Computed values

With r2SCAN, we obtain for MgRh2Si (Fm-3m) a K0 of 203 GPa. With r2SCAN, we obtain for Ca3Pt2Si4 (C2/m) a K0 of 85 GPa. Calculations on HfNi2B2 (I4/mmm) with r2SCAN yield a K0 of 254 GPa. Calculations on C49 zirconium disilicide with revPBE+D3 yield a K0 of 142 GPa. Calculations on Mg3Zn2Ga (P4/mmm) with r2SCAN yield a K0 of 56 GPa. With r2SCAN, we obtain for LuCr2AlO6 (R3) (in the ScCr2AlO6 lattice) a K0 of 252 GPa. With MACE-MPA-0 (machine-learned potential), we obtain for Sc2Ru4ZnGa (P4/mmm) a K0 of 146 GPa. Calculations on NaBa2Y2Os6Si6 (I4/mmm) with r2SCAN yield a K0 of 43 GPa. With r²SCAN+U, we obtain for hexagonal cobalt(II) oxide a K0 of 144 GPa. Measurements on CoO (halite, Fm-3m) find a bulk modulus of 191 GPa (298 K, isothermal). With r2SCAN, we obtain for rhenium dinitride (P2_1/c) a K0 of 408 GPa. With r2SCAN, we obtain for HfPN3 (C2/c) a K0 of 214 GPa. Calculations on magnesium telluride (R3m) with PET-OMAD-S (machine-learned potential) yield a K0 of 38 GPa. Calculations on half-Heusler zirconium nickel tin with BLYP yield a K0 of 108 GPa. Calculations on Nb2ReRu (Fm-3m) with r2SCAN yield a K0 of 265 GPa. Calculations on C10H22Cl6Ga2Se2 (P-1) with r²SCAN+rVV10 yield a K0 of 11 GPa. With r2SCAN, we obtain for SrPdAu2Ge (Imm2) a K0 of 86 GPa. Calculations on La2MgIr4Sn3 (P-4m2) with r2SCAN yield a K0 of 128 GPa. Calculations on Sc3Cu2Li (P4/mmm) with r2SCAN yield a K0 of 52 GPa. With r²SCAN+rVV10, we obtain for copper(I) bromide-IV (P4/nmm) a K0 of 25 GPa. As measured, CuBr (F-43m) has a bulk modulus of 38.7 GPa. Calculations on Fe3Co3Si2 (Pmmm) with r2SCAN yield a K0 of 226 GPa. With r2SCAN, we obtain for Gd4Cu2O (I4/mmm) a K0 of 73 GPa. Calculations on SnHfV2S8 (P2/m) with rVV10 yield a K0 of 42 GPa. Calculations on WPt3 (Pm-3m) with r2SCAN yield a K0 of 289 GPa. With SevenNet-0 (machine-learned potential), we obtain for hafnium germanate (Cmmm) a K0 of 206 GPa. Experimentally, HfGeO4 (I41/a) has a bulk modulus of 242 GPa (high-pressure angle-dispersive powder X-ray diffraction).